Simulation summary

According to r2SCAN+rVV10, a film of LaSn3(100) [Pm-3m] on LaMg3(100) [Fm-3m] has a work of separation per unit area of 1.98 J m⁻², a minimum interfacial distance of 2.86 Å and a contact potential V_c of 1.34 eV.

At the r2SCAN level, CsEuZnO3 (Cmcm) shows an n-type DOS effective mass of 10 m_e, an effective density of states at the conduction band edge at room temperature of 8.3e+20 per cm³, an energy of the next same-spin conduction band above the lowest conduction band of 0.00 eV, a separation between the spin-up and spin-down conduction band minima of 2.19 eV, a valence-band hole effective mass of 3.0 m_e and a hole density-of-states effective mass of 4.2 m_e.

At the r2SCAN+rVV10 level, C15H14F2O3S (P-1) shows a m_e* of 24.00 m_e.

At the r2SCAN level, Cu4SnSb (F-43m) shows a NN Cu–Cu separation of 2.55 Å, a Cu–Sb nearest-neighbor distance of 2.99 Å and a Cu–Sn nearest-neighbor distance of 2.99 Å.

At the HSE06 level, Mn substituting for Ir in IrAlF6 (R-3) (1 in 4) shows a theoretical widest band gap in the vicinity of the Fermi level of 2.628 eV, a theoretical highest occupied to lowest unoccupied eigenvalue gap of 0.788 eV, a total spin magnetic moment of the cell of 4 μB and a largest atomic spin magnetic moment of 3.799 μB.

At the r2SCAN level, SrPdAl9 (P6_3/mmc) shows a shear elastic modulus of 35.8 GPa, a modulus of elasticity in tension of 93.0 GPa, a transverse contraction ratio of 0.30, a calculated density of 3.52 g/cm^3, a hydrostatic bulk modulus of 76.5 GPa and a universal elastic anisotropy index of 0.55.

In the lab, LaTaO4 (P21/c) shows an electronic permittivity of 4.63 (monoclinic P21/c, ceramic, 300 K, infrared reflectivity fit). At the r2SCAN level, monoclinic LaTaO4 (P21/c) shows a position of the strongest Raman peak of 726 cm^-1, an area % of the strongest Raman peak of 18, a Raman scattering efficiency S of the strongest mode of 190 ×10⁻⁹ per cm per sr, a Raman scattering efficiency dS/dΩ summed over all modes of 1000 ×10⁻⁹ per cm per sr and a mean optical dielectric constant of 4.72.

At the r2SCAN level, Ba7In2Se6F8 (C2/m) (remark: without LO-TO splitting) shows a highest phonon wavenumber at q = 0 (without LO–TO splitting) of 311 cm^-1.

At the r2SCAN+rVV10 level, Pm-3m NbIr3(100) on P-4m2 AlInAs2(001) [zincblende (100)] shows a minimum interfacial distance of 2.45 Å and an interface dipole barrier of 0.91 eV.

At the r2SCAN+U level, Li2Ni2PdO6 (C2/m) shows a formation enthalpy of -1.25 eV/atom.

At the r2SCAN+rVV10 level, Rb2TaCl6 (I4/mmm) shows an avg. spin mag. moment per Ta (own + induced) of 1 μB.

At the r2SCAN level, ZrPd5 (C2/m) shows an EFG V_zz (Zr) of 2.80 ×10²¹ V/m², an EFG asymmetry parameter η at the Zr site of 0.29, a Zr quadrupolar coupling magnitude of 11.9 MHz and a highest pure quadrupole resonance frequency of zirconium of 3.52 MHz.

According to r2SCAN, α-trilithium borate has an a-axis length of 3.240 Å, a unit-cell parameter b of 9.143 Å, a lattice parameter c of 8.272 Å and an angle β between lattice vectors a and c of 101.00 deg.

At the r2SCAN+rVV10 with HSE06 band edges level, a F_Te center in Sc2TeSe2 (Immm) shows a (0/+) level relative to the valence band maximum of 1.32 eV and a (0/+) level's depth below the conduction band minimum of 0.02 eV.

According to r2SCAN+rVV10 with HSE06 band edges, Ag3Sn(100) [Pmmn] on Sr3P2O8(0001) [R-3m] (remark: this method failed a lab check: a barrier's change between two metals on one substrate) has an n-type Schottky barrier height of 4.96 eV and a p-type Schottky barrier height of 2.57 eV.

At the PET-OMat-S (machine-learned potential) level, WRuCoSi3 (Pmm2) (remark: without LO-TO splitting) shows a highest phonon wavenumber at q = 0 (without LO–TO splitting) of 349 cm^-1.

According to HSE06, PdGeF6 (R-3) has a theoretical band gap of 4.33 eV.

At the r2SCAN+rVV10 level, ZnBeTe2 (I-42d) shows an EFG V_zz (Zn) of 0.68 ×10²¹ V/m², an EFG asymmetry parameter η at the Zn site of 0.00, a Zn quadrupolar coupling magnitude of 2.02 MHz, a highest pure quadrupole resonance frequency of zinc of 0.605 MHz, an EFG V_zz (Be) of -0.023 ×10²¹ V/m² and an EFG asymmetry parameter η at the Be site of 0.00.

According to r2SCAN, CaNiGe (I41md) has an unscreened free-carrier plasma energy ħω_p of 3.04 eV, a minimum unscreened plasma energy over polarizations of 2.93 eV, a lowest-energy plasmon of 13.54 eV, a quasi-static Q_LSPR (−ε_1/ε_2) at 633 nm of 0.45 and an opaque-surface solar absorptance α_sol of 43 %.

According to r2SCAN, FeAl2 (Fd-3m) has a shear elastic modulus of 66.5 GPa, a modulus of elasticity in tension of 167 GPa, a transverse contraction ratio of 0.26, a calculated density of 4.46 g/cm^3, a hydrostatic bulk modulus of 115 GPa and a universal elastic anisotropy index of 0.30.

According to r2SCAN, HfRhIrAl (I-4m2) has an average Bader charge of Hf of 1.78 e, an average Bader charge of Rh of -1.33 e, an average Bader charge of Ir of -2.25 e and an average Bader charge of Al of 1.79 e.

According to r2SCAN+rVV10, Cs2NaScP2 (Ibam) has a Sc a-axis RMS displacement at 298 K of 0.099 Å, an rms displacement of Sc along the b axis at 298 K of 0.113 Å, a root-mean-square displacement of scandium along the c axis at 298 K of 0.090 Å, a P a-axis RMS displacement at 298 K of 0.111 Å, an rms displacement of P along the b axis at 298 K of 0.123 Å and a root-mean-square displacement of phosphorus along the c axis at 298 K of 0.104 Å.

According to HSE06 + SOC, Sr4SbPO (I4mm) has a σ_aa/τ at zero doping and T = 900 K of 0.00026 ×10¹⁸ per Ω m s and a σ_cc/τ at zero doping and T = 900 K of 4.4e-05 ×10¹⁸ per Ω m s.

According to r2SCAN, LaAgAs2 (Fmm2) has a La 5d partial density of states at the Fermi level per eV per La atom of 0.11, a La 4f partial density of states at the Fermi level per eV per La atom of 0.048, an Ag 4d partial density of states at the Fermi level per eV per Ag atom of 0.039, an As 4s partial density of states at the Fermi level per eV per As atom of 0.017 and an As 4p partial density of states at the Fermi level per eV per As atom of 0.23.